DFT results

Crystal & Space group & Theory & Fundamental gap from vertex-corrected quasiparticle self-consistent GW [eV] & Minimum direct band gap from QSGW with vertex corrections [eV] & measured \\
\hline
chalcopyrite AgGaSe2 & I-42d & QSGW with the vertex & 1.79 & 1.79 & band gap 1.8 eV (chalcopyrite, 298 K, direct), band gap 1.7 eV (optical absorption edge) \\